Calculated properties

We ran r²SCAN on RbIn₃Cr₂O₁₄H₆ (R-3m) and found that its vibrational entropy (50 K) is 49 J/(mol K), its vibrational entropy (100 K) is 148 J/(mol K), its vibrational entropy (200 K) is 333 J/(mol K), its vibrational entropy (298 K) is 484 J/(mol K), its vibrational entropy (600 K) is 822 J/(mol K) and its vibrational entropy (1000 K) is 1108 J/(mol K). When Ni2AlO4 (Fd-3m) is calculated with r2SCAN+U, the energy above hull is 51 meV/atom, the states at Fermi level is 0.42 per eV per atom, the unenhanced Sommerfeld coefficient is 6.93 mJ/(mol K²) and the density is 5.16 g/cm³. When Co(HSeO₃)₂·2H₂O (P2₁/c) is calculated with r2SCAN+U+rVV10, the isochoric heat capacity (50 K) is 49 J/(mol K), the isochoric heat capacity (100 K) is 110 J/(mol K), the isochoric heat capacity (200 K) is 192 J/(mol K), the isochoric heat capacity (298 K) is 245 J/(mol K), the isochoric heat capacity (600 K) is 323 J/(mol K) and the isochoric heat capacity (1000 K) is 360 J/(mol K). We ran r²SCAN on GaZn₂Rh₅Y₂ (P4/mbm) and found that its energy above hull is 69 meV/atom, its cohesive energy is 4.79 eV/atom, its states at Fermi level is 0.53 per eV per atom, its unenhanced Sommerfeld coefficient is 12.5 mJ/(mol K²) and its density is 9.14 g/cm³. We ran r²SCAN on SrAgO2 (C2/m) and found that its isochoric heat capacity (50 K) is 23.2 J/(mol K), its isochoric heat capacity (100 K) is 46.4 J/(mol K), its isochoric heat capacity (200 K) is 74.4 J/(mol K), its isochoric heat capacity (298 K) is 86.0 J/(mol K), its isochoric heat capacity (600 K) is 96.0 J/(mol K) and its isochoric heat capacity (1000 K) is 98.4 J/(mol K). When WTi₃C₄ (I4/mmm) is calculated with r²SCAN, the energy above hull is 15 meV/atom, the cohesive energy is 7.35 eV/atom, the states at Fermi level is 0.27 per eV per atom, the unenhanced Sommerfeld coefficient is 5.12 mJ/(mol K²), the density is 7.71 g/cm³ and the formation energy with spin-orbit coupling is -0.784 eV/atom. We ran PET-OMAD-S (machine-learned potential) on AlPO4 (I-4) and found that its lowest optical phonon at the zone centre (negative if imaginary) is 116.2 cm⁻¹, its mean linear thermal expansion coefficient at 300 K is 10.01 10⁻⁶/K, its thermal expansion coefficient across the c axis at 300 K is 18.67 10⁻⁶/K, its thermal expansion coefficient along the c axis at 300 K is -7.308 10⁻⁶/K, its mean Grüneisen parameter at 300 K is 0.341 and its heat capacity at constant pressure at 300 K is 93.30 J/(mol K). In experiments on AlPO4 (P3121), the linear thermal expansion coefficient is 15.9 10⁻⁶/K (in the basal plane, 298 K, lattice parameters against temperature). In experiments on AlPO4 (berlinite, P3121), the linear thermal expansion coefficient is 9.7 10⁻⁶/K (along c, first-order coefficient) and the heat capacity is 93.2 J/(mol K) (single crystal, 298 K). In experiments on AlPO4 (high cristobalite, cubic, F-43m), the linear thermal expansion coefficient is 1.93 10⁻⁶/K (above transition at 202 C, high-temperature XRD). In experiments on AlPO4 (α-quartz type, P3121), the Grüneisen parameter is 0.608 (298 K, ultrasonic pulse). We ran r²SCAN on CsCl-type ruthenium aluminide (RuAl) and found that its energy above hull is 0.0 meV/atom, its cohesive energy is 5.66 eV/atom, its states at Fermi level is 0.77 per eV per atom, its unenhanced Sommerfeld coefficient is 3.64 mJ/(mol K²) and its density is 8.02 g/cm³. As measured, it has a density of 7.95 g/cm³ (B2).